Simulation summary

C16H11ClOSe (space group P-1) / r2SCAN+rVV10 / average electron effective mass: 6.40 mₑ
Cu2NiTi (space group P21/m, #11) / DFT (PBEsol) / cell volume per atom: 12.2 Å3/atom
(1 1 0)-oriented half-Heusler AsHfRh surface (space group F-43m, #216) / DFT (r2SCAN) / workfunction: 3.88 eV
Br6Cs2Po (space group Fm-3m, #225) / r2SCAN+rVV10 shifted to the HSE06 gap / direct absorption edge (α = 10 μm⁻¹): 3.58 eV / linear absorption coefficient (direct transitions, 589 nm): 0.00 per μm / limiting efficiency of a 0.5-micrometre-thick solar cell based on the direct absorption spectrum: 1.4 %
FO4RhS (space group P-1, #2) / r2SCAN + spin-orbit coupling (remark: The undoped crystal's own electrons and holes change the coefficient by 10 μV/K or more up to 10¹⁸ per cm³ at 900 K, and the second set's often at heavier doping and lower temperature too. Those values hang on the gap, and on giving electrons and holes the same relaxation time. r2SCAN usually makes a gap too narrow. HSE06 gives these bands a gap of 3.23 eV) / Seebeck coefficient along the most conductive principal axis at 900 K without doping: -614 uV/K / intrinsic S at T = 900 K along the principal axis with the second-largest σ: 374 uV/K / thermopower S at 900 K (undoped, direction of third-highest electrical conductivity): 268 uV/K
Ag3NiO8P2 (space group C2/m, #12) / r2SCAN+U / partial DOS of Ag 4d states at EF per eV and Ag atom: 0.63 / partial DOS of Ni 3d states at EF per eV and Ni atom: 0.035 / partial DOS of P 3p states at EF per eV and P atom: 0.012 / partial DOS of O 2p states at EF per eV and O atom: 0.20
Pt3S5Te3Zr (space group P3m1, #156) / BEEF-vdW / DOS near EF (about ±0.4 eV): 0.273 states/eV per atom
Nb4O9(O2) (space group P1) / DFT (r2SCAN) / hole self-trapping energy: 0.78 eV / separation between the STH level and the top of the valence band: 1.93 eV
Ge2SSe (space group P21/m, #11), Ga-on-Ge substitution, Wyckoff position 2e at (0.36, 0.25, 0.88) / hybrid DFT (HSE06) / (+1/0) defect level above the top of the valence band: 0.43 eV / (+1/0) defect level below the bottom of the conduction band: 1.11 eV / (0/-1) defect level above the top of the valence band: 0.51 eV / (0/-1) defect level below the bottom of the conduction band: 1.03 eV
Ta8Fe (space group I4/mmm) / DFT (r2SCAN) / G-modulus: 51.4 GPa / elastic modulus (E): 142 GPa / Poisson ratio: 0.38 / D_calc: 16.1 g/cm³ / bulk modulus of elasticity: 193 GPa / A^U: 0.14
CuGaRhS4 (space group P4122, #91) / hybrid DFT (HSE06) / calculated energy gap: 0.00 eV
BiInS (space group C2/m, #12) / r2SCAN+rVV10 / In–S nearest-neighbor distance: 2.57 Å / Bi–In nearest-neighbor distance: 2.85 Å
Cr3MgO8Zn2 (space group R-3m, #166) / r2SCAN+U / partial DOS of Zn 3d states at EF per eV and Zn atom: 0.017 / partial DOS of Cr 3d states at EF per eV and Cr atom: 0.42 / partial DOS of O 2p states at EF per eV and O atom: 0.085
GaNb2V3 (space group R-3m, #166) / DFT (r2SCAN) / mean atoms-in-molecules (AIM) basin volume for Nb: 17.1 Å3 / mean atoms-in-molecules (AIM) basin volume for V: 13.1 Å3 / mean atoms-in-molecules (AIM) basin volume for Ga: 16.6 Å3
Hf2NbSe2Te4 (space group P3m1) / M11-L / DOS near EF (about ±0.2 eV): 0.405 states/eV per atom
MgO3Ti perovskite (space group Pnma, #62) / rigid-ion Morse (force field) / cell volume per atom: 10.1 Å3/atom; vs measured: MgO3Ti (R-3): volume 10.26 Å³/atom (diffraction)